Formula	Symmetry	Case	Functional	Remark	Result	experiment
Zr3Si(110) surface	P42/n, No. 86	-	r2SCAN	-	surface formation energy 1.8 J m-2	-
SrMg9Zn2	I41/amd	-	r2SCAN	metallic, and in good metals electrons carry most of the heat	Pugh's ratio B/G 1.27; speed of longitudinal sound waves 5.56 km/s; transverse elastic wave velocity v_t 3.45 km/s; Debye velocity 3.80 km/s; Debye temperature (Θ_D) 398 K; amorphous limit of the lattice thermal conductivity 0.86 W/(m·K)	-
VLiCs2I6	P-3m1, No. 164	-	WC	-	average DOS within approximately ±0.2 eV of the Fermi level 0.642 states/eV per atom; spin polarization near E_F 99.99 %; maximum local spin moment 2.183 Bohr magnetons	-
zirconium diarsenide (ZrAs2)	Pnma, No. 62	-	r2SCAN	-	volume 19 Å³ per atom	volume 18.87 Å³/atom (diffraction)
Ga3Ca2Sr	Cmmm, No. 65	-	r2SCAN	-	single-crystal elastic constant C44 39.6 GPa; single-crystal elastic constant C55 40.7 GPa; single-crystal elastic constant C66 10.5 GPa	-
CuLi2Cs3Te3	Cmme, No. 67	-	r2SCAN+rVV10	-	volume 33 Å³ per atom	-
Hf2ZrNiPd3As4	Pm	-	r2SCAN	-	4d orbital population per Pd atom (occupied states) 9.2; centroid of the occupied Pd 4d PDOS (E_F = 0) -3.72 eV; 4s orbital population per As atom (occupied states) 1.5; centroid of the occupied As 4s PDOS (E_F = 0) -12.13 eV; 4p orbital population per As atom (occupied states) 3.7; centroid of the occupied As 4p PDOS (E_F = 0) -4.23 eV	-
CuBa2O2Cl	R-3m, No. 166	positive charge carriers (holes)	HSE06 + spin-orbit coupling	The holes are so heavy that they may hop rather than move in bands, which the calculation assumes	thermoelectric power (TEP) at 900 K with doping of 1e+18 per cubic centimetre 882 μV/K; thermoelectric power (TEP) at 900 K with doping of 1e+19 per cubic centimetre 684 μV/K; thermoelectric power (TEP) at 900 K with doping of 1e+20 per cubic centimetre 485 μV/K; thermoelectric power (TEP) at 900 K with doping of 1e+21 per cubic centimetre 285 μV/K	-
NbS3-I	P-1	S vacancy, site 2i at 0.38 0.38 0.19	r2SCAN+rVV10 with HSE06 band edges	-	full width at half maximum of the emission band at 300 K for electron capture at charge +1 0.30 eV	-
scheelite-type scandium orthovanadate(101) surface	I41/a, No. 88	top layer O, then O, V and O	r2SCAN	-	surface relaxation Δz of the outer O atoms (relative to the slab center, outward positive) -0.11 Å	-
AgMn3Sn2S8	R3m	-	r2SCAN	-	single-crystal elastic constant C11 96.6 GPa; single-crystal elastic constant C12 51.8 GPa; single-crystal elastic constant C13 50.6 GPa; single-crystal elastic constant C33 122 GPa; single-crystal elastic constant C44 15.4 GPa; single-crystal elastic constant C14 10.9 GPa	-
Cu4Ca3Si2	C2/m, No. 12	-	r2SCAN	-	(ρλ)_max (worst transport axis) 73.0 ×10⁻¹⁶ Ω m²	-
Al2CaBr8	C2/c, No. 15	-	r2SCAN+rVV10	-	V_zz at the Ca nucleus -0.27 ×10²¹ V/m²; EFG asymmetry parameter η at the Ca site 0.72; magnitude of C_Q(Ca) 0.269 MHz; highest zero-field quadrupole resonance frequency of the Ca nuclei 0.054 MHz; V_zz at the Al nucleus -1.39 ×10²¹ V/m²; EFG asymmetry parameter η at the Al site 0.13	-
interface between Re and AlGaN2 (10-10)	-	-	r2SCAN	-	interface energy 2.68 J m-2	-
LaSrLiF6	P3, No. 143	-	r2SCAN	-	minimum Li–F interatomic distance 2.13 Å; minimum La–F interatomic distance 2.39 Å; minimum Sr–F interatomic distance 2.44 Å	-
CdPb3SSe3	Imm2, No. 44	under biaxial strain of +1% in the (001) plane, other dimensions fixed	r2SCAN+rVV10	-	⟨d_NN⟩ 2.775 Å; shortest Pb–neighbor distance in the first coordination shell 2.685 Å; first-shell Pb bond distance (max.) 3.064 Å	-
GaIn3Se3	Pnnm, No. 58	-	HSE06	-	computed band gap 0.8 eV	-
dimagnesium germanide (Mg2Ge)	P4/nmm, No. 129	-	r2SCAN	-	shear sound speed (polycrystalline) 3.177 km/s; Debye temperature Θ_D from the average sound velocity 385.4 K	Mg2Ge (Fm-3m): Debye temperature 363 K (300 K)
SnSc2S	R3m, No. 160	-	r2SCAN	-	G-modulus 49.1 GPa; Young's modulus of elasticity 124 GPa; Poisson ratio 0.26; theoretical density 4.82 g/cm³; modulus of hydrostatic compression 85.3 GPa; universal anisotropy index (5G_V/G_R + K_V/K_R − 6) 0.26	-
Ti6Nb4CoPd	I4/mmm	-	MS0	-	volume 16 Å³ per atom	-
Fd-3m PrPt2(110) on Pm-3m PrMg(110)	-	-	r2SCAN+rVV10	-	work of separation (WoS) 2.94 J m-2; shortest interfacial contact distance 2.61 Å; Φ(PrPt2) − Φ(PrMg) 0.10 eV	-
FeBiSr2S5	Pnma, No. 62	-	r2SCAN+rVV10	-	max. atomic moment 3.42 Bohr magnetons; spontaneous magnetization 0.00 T; energy by which FM order is favored over the best competing order -28 meV per magnetic atom	-
Al7GaO12	R-3, No. 148	inner-shell 2p3/2 electrons of Ga atoms	HSE06	-	binding energy with respect to the top of the valence band 1111.79 eV	-
amorphous BDyO3/GaN heterojunction	-	-	r2SCAN with hybrid band edges	a learned potential made the glass; 4f levels left out	valence-band offset ΔE_v (hole barrier) 1.466 eV	-
antifluorite Rb2O	Fm-3m	-	PBEsol	-	heat of formation -1.0 eV per atom	formation enthalpy -82.9 kcal/mol (298 K)
Pnnm InS (100) with a P-4m2 Ga2AsP (100) [zincblende (110)] overlayer	-	-	r2SCAN+rVV10 with HSE06 band edges	-	valence-band offset (Ga2AsP minus InS) 1.71 eV; conduction-band offset (Ga2AsP minus InS) 1.58 eV	-
Zn5SeS4	I-4m2, No. 119	fluorine-on-sulfur substitution (F_S), defect at 4f (0, 0.5, 0.05), synthesis conditions under which it forms most readily	r2SCAN with HSE06 band edges	-	formation energy at the VBM for charge state +1 -0.49 eV; formation energy at the VBM for charge state -1 4.13 eV	-
Hg2Ag2Zr15Sb(10-17) surface	R-3c, No. 167	-	r2SCAN+rVV10	-	surface formation energy 2.1 J m-2	-
lead titanium oxide (PbTiO3)	C2/m, No. 12	-	r2SCAN+rVV10	-	b-axis hole effective mass 1.5 m_0; hole mass 11° off [10−1] 3.2 m_0; hole mass 9° off [101] 13 m_0	-
Pb3Mg2	R-3m, No. 166	shear strain of +1.2% between the [0001] and [11-20] directions	PBEsol	-	lowest Γ-point phonon frequency excluding acoustic modes (imaginary reported as negative) 16.18 1/cm	-
ZnCu4Pd	C2/m, No. 12	-	r2SCAN	-	minimum Cu–Cu interatomic distance 2.54 Å; minimum Cu–Zn interatomic distance 2.55 Å; minimum Pd–Zn interatomic distance 2.58 Å	-
WMoS2Se2	P-6m2	-	rVV10	-	lowest Γ-point phonon frequency excluding acoustic modes (imaginary reported as negative) 23.77 1/cm	-